Holes in ZnIn4P4S in R3m was studied in HSE06+SOC, where its Seebeck coefficient at 300 K (doping 1e+18 per cm³) equals 449 μV/K, its Seebeck coefficient at 300 K (doping 1e+19 per cm³) equals 259 μV/K and its Seebeck coefficient at 300 K (doping 1e+20 per cm³) equals 121 μV/K.
Au<sub>3</sub>Pt<sub>9</sub>Sb<sub>16</sub>Y<sub>3</sub>Zr<sub>9</sub> in #146 was studied in r2SCAN with independent particles and HSE06's gap, at long wavelengths, where its long-wave birefringence by independent particles equals 0.015 and its long-wave refractive index by independent particles equals 4.90.
Within r2SCAN+rVV10, C<sub>4</sub>H<sub>14</sub>GaN in #62 is found to have a field gradient Vzz (N) of -4.99 ×10²¹ V/m², a field gradient's asymmetry (N) of 0.24, a quadrupole coupling size (N) of 2.47 MHz, a highest NQR line (N) of 2.00 MHz, a field gradient Vzz (Ga) of 17.1 ×10²¹ V/m² and a field gradient's asymmetry (Ga) of 0.01.
Within r2SCAN shifted to the HSE06 gap, Pb(OH)2 in Cm is found to have a refractive index at long wavelengths of 2.05, an electronic permittivity of 4.18, a refractive index at 589 nm of 2.13, a birefringence at long wavelengths of 0.036, a birefringence at 589 nm of 0.042 and a Abbe number of 17. Experimentally, Pb(OH)2 (orthorhombic, Pca21) has a refractive index of 2.229 (at 589 nm).
Within DFT (PBEsol), BeCd<sub>2</sub>Te<sub>4</sub>Zn in #160 is found to have an elastic Debye temperature of 197.7 K.
SrPd2Zn9 in I41/amd was studied in Meep, on r2SCAN, where its wire-grid extinction ratio at 365 nm equals 23.5 dB and its wire-grid transmittance at 365 nm equals 67 %.
cubic C(111)/trigonal ZrSe<sub>2</sub>(0001) was studied in r2SCAN+rVV10, where its shortest distance across equals 1.99 Å.
Within r2SCAN with HSE06 band edges, an In antisite on the Sr site in In<sub>2</sub>O<sub>5</sub>Sr<sub>2</sub> in #12 (growth conditions giving the lowest defect formation energy) (remark: further charges may be stable) is found to have a formation energy with Fermi level at valence band top (charge +1) of -1.60 eV and a formation energy with Fermi level at valence band top (charge -1) of 4.66 eV.
Within r2SCAN meta-GGA, Ge<sub>3</sub>La<sub>2</sub>Rh in #25 is found to have an interband ε2 (0.5 eV) of 54, an interband ε2 (0.75 eV) of 38, an interband ε2 (1 eV) of 30, an interband ε2 (1.25 eV) of 25, an interband ε2 (1.5 eV) of 19 and an interband ε2 (2 eV) of 19.
Within HSE06 hybrid DFT, AgCuInGaTe4 in I-4 is found to have a computed band gap of 1.05 eV.
PbPt<sub>2</sub>Sn in #187 was studied in DFT (PBEsol), where its formation energy equals -0.38 eV/atom.
Within r2SCAN meta-GGA, Sc and Sr on each other's sites in SrSc2O4 in Pnma (charge: 0) (remark: ends as another defect, in which an exchanged atom lies far from the site that it was given) is found to have an energy to exchange two nearby atoms of 2.67 eV.
Within DFT (PBEsol), GdKTe<sub>2</sub> in #166 (uniaxial strain ∥ [1-100]: +1%) is found to have a magnetic moment of 1.75 μB/atom.
Within r2SCAN+rVV10, C<sub>10</sub>H<sub>12</sub>Co<sub>2</sub>N<sub>2</sub>O<sub>10</sub> in #14 is found to have an energy above hull of 148 meV/atom, a cohesive energy of 4.94 eV/atom and a density of 2.07 g/cm³.
Within r2SCAN meta-GGA, NdS<sub>3</sub>Yb in #63 (for T = 300 K) is found to have a frequency below which heat is carried (50%) of 48 cm-1 and a frequency below which heat is carried (90%) of 124 cm-1.
CrSn3 in I4/mmm was studied in optB88-vdW (remark: doubtful: differences from other cells or methods may come from unequal k-meshes, smearings or other settings), where its largest spin moment on one atom equals 3.763 μB.
MoP in P-6m2 (+0.8% uniaxial strain along [1-100]) was studied in HSE06 hybrid DFT, where its computed band gap equals 0.00 eV. Experimentally, unstrained MoP (P-6m2) has a band gap of 0 eV (a metal, no gap).
Within HSE06 hybrid DFT, K2NiF4-type NiO<sub>4</sub>Pr<sub>2</sub> is found to have an electronic permittivity of 4.67, a refractive index of 2.16, a birefringence of 0.100, a reflectance below the gap of 0.135 and an electronic polarisability of 12.1 Å³ per formula unit.
Within DFT (PBEsol), Ba<sub>2</sub>Pt<sub>9</sub>SbSi<sub>5</sub> in #5 is found to have a computed band gap of 0.00 eV.
Within r2SCAN with HSE06 band edges, Y incorporated on the Ca sublattice in Ca<sub>2</sub>O<sub>8</sub>Pt<sub>3</sub> in #166 (chemical potential limit: equilibrium with host decomposition phases) (remark: further charges may be stable) is found to have a formation energy with Fermi level in mid gap of 1.05 eV.
La4YSc in Cmmm was studied in r2SCAN meta-GGA, where its bulk over shear modulus equals 1.50, its longitudinal sound speed equals 3.14 km/s, its transverse sound speed equals 1.86 km/s, its mean sound speed equals 2.06 km/s, its Debye temperature equals 188 K and its minimum lattice thermal conductivity equals 0.36 W/(m K).
Within r2SCAN meta-GGA, Ir<sub>5</sub>Y<sub>6</sub> in #71 is found to have a states at the Fermi level of 0.42 per eV per atom.
Within r2SCAN meta-GGA, BaCa2ZnF8 in P-1 is found to have an electrons per atom (filled shells, Ba 5p) of 5.9, a band centre from the valence band top (filled shells, Ba 5p) of -9.02 eV, an electrons per atom (filled shells, Zn 3d) of 9.9, a band centre from the valence band top (filled shells, Zn 3d) of -3.11 eV, an electrons per atom (filled shells, F 2p) of 5.8 and a band centre from the valence band top (filled shells, F 2p) of -1.93 eV.
a M'-lutetium tantalate(10-1) slab (O-terminated, with LuTaO<sub>2</sub> beneath) was studied in r2SCAN meta-GGA, where its filled surface states above valence top equals 0.72 eV and its tensile surface stress averaged over directions equals 2.4 N/m.
Within DFT (PBEsol), Sc2ZnN in Cmcm is found to have a volume of 14.7 Å³/atom.
Within r2SCAN+rVV10 shifted to the HSE06 gap, SrGeI4 in C2/m is found to have a refractive index at long wavelengths of 2.28, an electronic permittivity of 5.21, a refractive index at 589 nm of 2.44, a birefringence at long wavelengths of 0.085, a birefringence at 589 nm of 0.119 and a Abbe number of 10.
Ca<sub>2</sub>PdRuSn<sub>4</sub> in #38 was studied in r2SCAN meta-GGA, where its plasma frequency equals 3.73 eV, its rms Fermi velocity equals 5.57 ×10⁵ m/s, its resistivity times mean free path equals 21.4 ×10⁻¹⁶ Ω m², its lowest plasma frequency equals 3.26 eV, its highest plasma frequency equals 4.51 eV and its resistivity times mean free path along best axis equals 14.5 ×10⁻¹⁶ Ω m².
AgCuO<sub>4</sub>Ru in #74 was studied in r2SCAN meta-GGA, where its computed whole band gap of the insulating spin equals 0.86 eV.
Electrons in the conduction band of FO<sub>3</sub>TaZn in #2 was studied in HSE06+SOC, where its Seebeck coefficient at 600 K (doping 1e+18 per cm³) equals -717 μV/K, its Seebeck coefficient at 600 K (doping 1e+19 per cm³) equals -519 μV/K, its Seebeck coefficient at 600 K (doping 1e+20 per cm³) equals -322 μV/K and its Seebeck coefficient at 600 K (doping 1e+21 per cm³) equals -135 μV/K.
Within r2SCAN meta-GGA, Mn4Ni7Zn in P4mm is found to have a largest atomic moment of 3.63 μB, a magnetisation of 0.89 T, a size of the spin polarisation at Fermi level of 18 % and a lead of parallel spins over the best other order of -41 meV per magnetic atom.
MgAl2O4 in Cm was studied in r2SCAN meta-GGA, where its volume equals 9.4 Å³/atom. In the lab, MgAl2O4 (Fd-3m) shows a volume of 9.87 Å³/atom (diffraction).
Within r2SCAN meta-GGA, F<sub>6</sub>GaIn<sub>2</sub> in #12 is found to have a states at the Fermi level per eV per atom of its element (In 5s) of 0.12, a states at the Fermi level per eV per atom of its element (In 5p) of 0.081, a states at the Fermi level per eV per atom of its element (Ga 4s) of 0.003, a states at the Fermi level per eV per atom of its element (Ga 4p) of 0.005 and a states at the Fermi level per eV per atom of its element (F 2p) of 0.011.